DFT results

- Cs3SO4F [P-43m]: r2SCAN theoretical minimum vertical band gap 5.199 eV
- GaY3S6 [No. 36], vanadium at the Ga position: HSE06 (+2/+1) level relative to the valence band maximum 0.30 eV, (+2/+1) level's depth below the conduction band minimum 2.79 eV, (+1/0) level relative to the valence band maximum 0.75 eV, (+1/0) level's depth below the conduction band minimum 2.34 eV, (0/-1) level relative to the valence band maximum 2.24 eV, (0/-1) level's depth below the conduction band minimum 0.85 eV
- NaBa2LaC4N8 [No. 89]: r2SCAN average volume per atom 14.8 Å^3/atom
- Rb2PuBr4Cl2 [C2/m]: r2SCAN+rVV10 hole effective mass along c 2.3 m₀
- SrB2S4 [P21/c], B on S's site, site 4e at 0.47 0.2 0.06: r2SCAN with HSE06 band edges (remark: further charges may be stable) (+3/+2) level relative to the valence band maximum 0.12 eV, (+3/+2) level's depth below the conduction band minimum 3.71 eV, (+2/+1) level relative to the valence band maximum 0.39 eV, (+2/+1) level's depth below the conduction band minimum 3.43 eV, (+1/-1) level relative to the valence band maximum 2.25 eV, (+1/-1) level's depth below the conduction band minimum 1.58 eV
- BaLaScZrO6 [R3]: r2SCAN average volume per atom 14.2 Å^3/atom
- PuMnCd2O6 [No. 148]: r2SCAN+U magnetization 0.65 T
- Co3Sm2Ge5 [No. 72]: r2SCAN average volume per atom 16.5 Å^3/atom
- LaCa2Sr6 [No. 2]: r2SCAN formation energy 0.03 eV/atom
- CaPuO2Br [P21/m]: r2SCAN formation energy -3.03 eV/atom
- tetragonal terbium phosphate, native O interstitial, in the growth that favours it most: r2SCAN with HSE06 band edges formation energy in the +1 charge state with the Fermi level at the valence band maximum 2.41 eV, formation energy in the 0 charge state with the Fermi level at the valence band maximum 3.48 eV, formation energy in the -1 charge state with the Fermi level at the valence band maximum 7.24 eV, formation energy in the -2 charge state with the Fermi level at the valence band maximum 11.12 eV
- VGaMgO4 [No. 91]: r2SCAN+U magnetic moment 0.00 μ_B/atom
- BaSrFeO4 [Cmcm]: r2SCAN+U G 57.7 GPa, Young modulus 147 GPa, Poisson's coefficient ν 0.28, mass per unit volume 5.78 g/cc, incompressibility K 111 GPa, Ranganathan–Ostoja-Starzewski anisotropy index 0.20
- TiGd2O5 [No. 62], at 300 K: r2SCAN 50% thermal conductivity accumulation frequency 53 cm-1, 90% thermal conductivity accumulation frequency 302 cm-1
- FeGa3 (iron trigallide) [No. 136], (112) surface plane, no spin: r2SCAN γ_surf 1.57 J/m^2
- monazite-type samarium phosphate: HSE06+D3 average volume per atom 11.6 Å^3/atom; vs experiment: volume 11.76 Å³/atom (diffraction)